DFT results

Ag2PF6 (space group C2/c, monoclinic) / r²SCAN / zz component of the Ag electric-field-gradient tensor in its principal axis system: -5.52 ×10²¹ V/m² / zz component of the P electric-field-gradient tensor in its principal axis system: -0.38 ×10²¹ V/m² / P-site field-gradient asymmetry parameter: 0.27
Sc8GeAs3Te4 (space group R-3m, rhombohedral) / r²SCAN / Sc 3d PDOS per atom integrated over occupied states: 1.8 / mean energy of the filled scandium 3d states measured from the Fermi level: -2.85 eV / Ge 4s PDOS per atom integrated over occupied states: 1.4 / mean energy of the filled germanium 4s states measured from the Fermi level: -8.79 eV / Ge 4p PDOS per atom integrated over occupied states: 3.5 / mean energy of the filled germanium 4p states measured from the Fermi level: -2.26 eV
K2(HCO3)F·H2O (space group P2_1/m, monoclinic), free holes / HSE06 + spin-orbit coupling (remark: The holes are so heavy that they may hop rather than move in bands, which the calculation assumes) / (PF/τ)_max (300 K): 9.3 ×10¹⁰ W/(m K² s) / (PF/τ)_max (600 K): 7.0 ×10¹⁰ W/(m K² s) / (PF/τ)_max (900 K): 5.2 ×10¹⁰ W/(m K² s)
AgCd2AlO4 (space group I-4) / HSE06 / computed bandgap energy: 1.41 eV
CeIr2B2 (space group Fddd, orthorhombic) / r²SCAN / mean Bader effective charge QB of Ce: 1.64 e / mean Bader effective charge QB of Ir: -0.87 e / mean Bader effective charge QB of B: 0.05 e
Sr2Au6GaSi (space group R-3m, rhombohedral) / r²SCAN / elastic stiffness C11: 121 GPa / elastic stiffness C12: 64.5 GPa / elastic stiffness C13: 69.8 GPa / elastic stiffness C33: 100 GPa / elastic stiffness C44: 21.7 GPa / elastic stiffness C14: -11.1 GPa
Ta3Nb2Al (space group Cmmm, orthorhombic) / r²SCAN / abs. cross section per particle volume (small sphere in water, 400–700 nm): 13 μm²/μm³ / abs. cross section per particle volume (small sphere in water, 700–1350 nm): 4.4 μm²/μm³
Ti2Rh5Al (space group Pbam, orthorhombic) / r²SCAN / reflectance at 450 nm: 62 % / reflectance at 550 nm: 58 % / reflectance at 633 nm: 58 % / reflectance at 650 nm: 58 %
4H-SiC, O-O pair (O_i–O_C) / r²SCAN / pairing energy (O_C^+2 + O_i^0 -> (O_C-O_i)^+2, energy released on pairing): 1.03 eV / pairing energy (O_C^0 + O_i^0 -> (O_C-O_i)^0, energy released on pairing): 4.77 eV
GeNbTe (space group P4/nmm, tetragonal) / r²SCAN+rVV10 / magnitude of the Nb quadrupole coupling constant: 19.5 MHz / highest nuclear quadrupole resonance frequency of niobium: 3.25 MHz / zz component of the Te electric-field-gradient tensor in its principal axis system: -5.71 ×10²¹ V/m² / Te-site field-gradient asymmetry parameter: 0.00
B1 SrO / HSE06 / computed minimum direct band gap: 4.882 eV / hole effective mass (harmonic mean over directions): 0.843 m0 [lab value: smallest direct gap 5.79 eV (at X, at an unstated temperature, by optical measurements, on a single crystal)]
Li2UTi2S6 (space group C2/m, monoclinic) / r²SCAN / density of states at the Fermi level with spin-orbit coupling: 0.32 per eV per atom
MgCd2Se3 (space group Imm2), holes / r²SCAN + spin-orbit coupling / (PF/τ)_max (300 K): 8.5 ×10¹⁰ W/(m K² s) / (PF/τ)_max (600 K): 27 ×10¹⁰ W/(m K² s) / (PF/τ)_max (900 K): 50 ×10¹⁰ W/(m K² s)
MnP-type RhSb / r²SCAN / enthalpy of formation: -0.52 eV atom⁻¹
CrSnO4 (space group P2_1/c, monoclinic) / r²SCAN+U / elastic stiffness C11: 315 GPa / elastic stiffness C12: 185 GPa / elastic stiffness C13: 144 GPa / elastic stiffness C22: 306 GPa / elastic stiffness C23: 178 GPa / elastic stiffness C33: 391 GPa
SiO2 (space group I-43m, cubic) / r²SCAN / Si root mean square displacement (1D RMSD) at 0 K: 0.043 Å / O root mean square displacement (1D RMSD) at 0 K: 0.063 Å
LaRhIrO6 (space group P-31c, trigonal) / r²SCAN / highest spin moment in any atom-centred sphere: 0.89 μ_B
amorphous aluminum germanium zirconium oxide (Al0.48Ge0.4Zr0.12O1.76) / r²SCAN+rVV10 (remark: a learned potential made the glass) / minimum thermal conductivity κ_min at 300 K from the Cahill model: 1.2 W/m-K / Cahill–Pohl κ_min(T → ∞): 1.4 W/m-K / speed of sound (longitudinal): 6.13 km/s / transverse sound velocity vt: 3.43 km/s
ZnGaAl3 (space group P2_1/m, monoclinic) / r²SCAN (remark: elastically unstable) / elastic stiffness C46: -0.2 GPa
Sr2BiFeO6 (space group P2_1/c, monoclinic), for T = 300 K / r²SCAN+U / phonon frequency below which 50% of the heat is carried: 56 cm⁻¹ / phonon frequency below which 90% of the heat is carried: 204 cm⁻¹
Nb5MoRu2 (space group I4/mmm, tetragonal) / r²SCAN / imaginary part of the interband dielectric function at 0.5 eV: 62 / imaginary part of the interband dielectric function at 0.75 eV: 57 / imaginary part of the interband dielectric function at 1 eV: 46 / imaginary part of the interband dielectric function at 1.25 eV: 52 / imaginary part of the interband dielectric function at 1.5 eV: 61 / imaginary part of the interband dielectric function at 2 eV: 41
NbSn2S6 (space group C2/m), sheet, 1 layer / SOGGA (remark: doubtful: it includes the strain energy of another functional's geometry) / enthalpy of formation: -0.58 eV atom⁻¹
PdH2Br6 (space group C2/c, monoclinic) / r²SCAN+rVV10 shifted to the HSE06 gap / n (λ = 589 nm, E at 30° to c): 2.57 / 589 nm refractive index along an indicatrix axis inclined at 18° to a: 4.45 / refractive index at 589 nm for light polarized along b: 4.86
FeSnSbO6 (space group P4_2nm, tetragonal), for T = 600 K / r²SCAN+U / third-order force as a percentage of the second-order force for classical thermal displacements: 18 / four-phonon share of heat-carrying phonon scattering in per cent: 6 / wave-like tunneling share of κL in percent: 6